First-principles data

Formula & Symmetry & Case & Method & Remark & Result & measured \\
\hline
tetragonal Er$_{2}$Ti$_{2}$O$_{5}$S$_{2}$ & I4/mmm, #139 & - & r²SCAN & - & effective mass of electrons in the (001) plane 0.61 mₑ & - \\
triclinic CH$_{7}$Ga$_{3}$O & P$\bar{1}$, #2 & (010)-plane biaxial strain: -3.6% & rVV10 & - & volume per atom 14.4 Å³/atom & - \\
orthorhombic WMoS$_{4}$ & Cmm2, #35 & S-site vacancy, Wyck. 4e, frac. coords 0 0.12 0.33, defect's lowest-energy growth limit & r2SCAN+rVV10 with HSE06 band edges & - & formation energy at the VBM for charge state 0 1.64 eV; formation energy at the VBM for charge state -1 2.54 eV; formation energy at the VBM for charge state -2 4.18 eV & - \\
orthorhombic ZrCrB$_{4}$ & Cmmm, #65 & - & r²SCAN & - & rigidity modulus 224 GPa; Young's modulus of elasticity 517 GPa; Poisson ratio (ν) 0.15; volumetric mass density 5.70 g/cm3; incompressibility K 246 GPa; universal anisotropic index 0.07 & - \\
rhombohedral NiAgSn$_{6}$ & R$\bar{3}$, #148 & - & r²SCAN & - & zz component of the Ni electric-field-gradient tensor in its principal axis system -1.01 ×10²¹ V/m²; asymmetry parameter of the electric field gradient at Ni 0.00; magnitude of C$_{Q}$(Ni) 3.94 MHz; frequency of the uppermost Ni NQR line 1.97 MHz; zz component of the Ag electric-field-gradient tensor in its principal axis system 2.41 ×10²¹ V/m²; asymmetry parameter of the electric field gradient at Ag 0.00 & - \\
rhombohedral nickelous oxide (NiO) & R$\bar{3}$m, #166 & under uniaxial strain of -3% in the [1$\bar{1}$00] direction & rigid-ion Morse (force field) & - & volume per atom 9.1 Å³/atom & unstrained NiO (Fm-3m): volume 9.11 Å³/atom (diffraction) \\
tetragonal CaLa$_{4}$Zn$_{5}$ & P4/mmm, #123 & (101) slab, slab thickness = 10.8 Å & BLYP & doubtful & electronic density of states near the Fermi level (within about 0.2 eV) 1.011 states/eV per atom & - \\
orthorhombic LiSb$_{3}$O$_{4}$Cl$_{2}$ & Amm2, #38 & under biaxial strain of +3% in the (100) plane, other dimensions fixed & PBE0 & - & lowest optical phonon frequency at Γ (imaginary shown as negative) 39.74 1/cm & - \\
cubic Li$_{12}$BiSb$_{3}$ & Pm$\bar{3}$m, #221 & - & PBEsol+D3(BJ) & - & theoretical band gap 0.47 eV & - \\
B2 TiRe(100) covered by hexagonal VB$_{2}$(10$\bar{1}$2) & - & - & r2SCAN+rVV10 & - & ideal work of separation 6.54 J/m2; smallest cross-interface atomic separation 2.19 Å; contact potential -0.659 eV & - \\
orthorhombic C$_{4}$N$_{2}$S$_{2}$BrCl & Pnma, #62 & - & r2SCAN+rVV10 & - & formation energy from the elements 0.28 eV atom⁻¹ & - \\
tetragonal SrMnPF & P4/nmm, #129 & - & r²SCAN & - & effective mass of electrons in the (001) plane 1.9 mₑ & - \\
trigonal Ca$_{3}$Zn$_{2}$Ga & P$\bar{3}$m1, #164 & - & GGA-PBEsol & - & volume per atom 23.6 Å³/atom & - \\
tetragonal AgIn$_{3}$Sb$_{2}$Te$_{2}$ & P$\bar{4}$m2, #115 & (101) slab, terminated by Sb over In, Sb and In & r2SCAN+rVV10 & - & workfunction 5.43 eV & - \\
monoclinic CuGa(SO$_{4}$)$_{2}$ & C2/m, #12 & electrons & r2SCAN + SOC & - & thermopower at 300 K for a doping level of 1e+18 cm⁻³ -419 μV K⁻¹; thermopower at 300 K for a doping level of 1e+19 cm⁻³ -227 μV K⁻¹; thermopower at 300 K for a doping level of 1e+20 cm⁻³ -76 μV K⁻¹ & - \\
monoclinic K$_{3}$BaCu$_{7}$S$_{6}$ & C2/m, #12 & electrons & HSE06 + SOC & - & maximum PF/τ at 300 K 7.2 ×10¹⁰ W/(m K² s); maximum PF/τ at 600 K 14 ×10¹⁰ W/(m K² s); maximum PF/τ at 900 K 20 ×10¹⁰ W/(m K² s) & - \\
Ag2InGaTe4 & I-4 & - & r2SCAN+rVV10 with HSE06 band edges & - & Fermi-level limit for hole doping measured upward from the top of the valence band -0.13 eV; n-type doping limit (E$_{CBM}$ − E$_{F}$) 0.38 eV & - \\
rhombohedral AlB$_{4}$N$_{2}$P$_{3}$ & R3m, #160 & - & rev-vdW-DF2 & - & electronic density of states near the Fermi level (within about 0.2 eV) 0.133 states/eV per atom & - \\
amorphous In51Si26Sn23 oxide & - & - & r2SCAN+rVV10 & a learned potential made the glass & harmonic specific heat at 100 K 0.175 J/g·K; harmonic specific heat at 150 K 0.257 J/g·K; harmonic specific heat at 200 K 0.322 J/g·K; harmonic specific heat at 250 K 0.372 J/g·K; harmonic specific heat at 300 K 0.410 J/g·K; harmonic specific heat at 400 K 0.461 J/g·K & - \\
trigonal SrNpHfO$_{6}$ & P$\bar{3}$1c, #163 & - & r2SCAN+U & - & depth of the opposite-spin VBM below the overall VBM 0.28 eV; energy of the other spin channel's band edge above the conduction band minimum 0.13 eV & - \\
C21H17ClFN3O2 & P1 & - & HSE06 & - & theoretical band gap 4.41 eV & - \\
tetragonal SrSe$_{2}$ & I4/mcm, #140 & - & HSE06 + SOC & - & undoped a-axis Seebeck coefficient at 900 K -66 μV K⁻¹; intrinsic Seebeck coefficient along the c axis at 900 K -78 μV K⁻¹ & - \\
CaCuO2 & P4/mmm & Se substituting for O, 1 in 16 & SevenNet-l3i5 (machine-learned potential) & doubtful & substitution energy E$_{sub}$ 3.84 eV & - \\
monoclinic C$_{14}$H$_{12}$F$_{2}$MgO$_{6}$ & P2$_{1}$/c, #14 & - & r2SCAN+rVV10 & - & zz component of the Mg electric-field-gradient tensor in its principal axis system 0.69 ×10²¹ V/m²; asymmetry parameter of the electric field gradient at Mg 0.72; magnitude of C$_{Q}$(Mg) 3.34 MHz; frequency of the uppermost Mg NQR line 0.925 MHz; zz component of the F electric-field-gradient tensor in its principal axis system 27.0 ×10²¹ V/m²; asymmetry parameter of the electric field gradient at F 0.20 & - \\
trigonal barium tetragermanate (BaGe$_{4}$O$_{9}$) & P321, #150 & holes & r2SCAN + SOC & - & maximum PF/τ at 300 K 18 ×10¹⁰ W/(m K² s); maximum PF/τ at 600 K 17 ×10¹⁰ W/(m K² s) & - \\
SrGe$_{0.125}$Si$_{0.875}$O$_{3}$ & C2/c, #15 & random alloy & r²SCAN & - & volume per atom 15.0 Å³/atom & - \\
triclinic C$_{16}$H$_{28}$Cu$_{4}$I$_{4}$N$_{4}$O$_{2}$S$_{2}$ & P$\bar{1}$, #2 & - & r2SCAN+rVV10 & - & ratio of bulk modulus to shear modulus 2.23; longitudinal speed of sound 2.90 km/s; v$_{t}$ 1.53 km/s; Debye sound velocity v$_{D}$ 1.72 km/s; Debye temperature θ$_{D}$ 224 K; glass limit of κ$_{lat}$ 0.64 W m-1 K-1 & - \\
cubic Ag$_{3}$MoTe$_{4}$ & P$\bar{4}$3m, #215 & - & r2SCAN+rVV10 & - & formation energy from the elements -0.01 eV atom⁻¹ & - \\
monoclinic Sr$_{5}$CaAg$_{4}$Zn$_{2}$ & C2/m, #12 & external pressure of 8 GPa & GGA-PBEsol & without LO-TO splitting & highest Γ-point phonon frequency 207 1/cm & - \\
monoclinic Dy$_{2}$HoIn$_{3}$Te$_{6}$ & C2/m, #12 & - & r2SCAN+rVV10 & - & nearest-neighbour bond length d(Ho–Te) 3.07 Å; nearest-neighbour bond length d(Dy–Te) 3.08 Å; nearest-neighbour bond length d(In–Te) 3.37 Å & - \\
tetragonal BaMgAl$_{3}$ & I$\bar{4}$m2, #119 & - & GGA-PBEsol & - & lowest optical phonon frequency at Γ (imaginary shown as negative) 107.1 1/cm & - \\
cubic magnesium hexafluorostannate (MgSnF$_{6}$) & Fm$\bar{3}$m, #225 & - & PBEsol+D3(BJ)-ATM & - & static dielectric constant 4.8 & - \\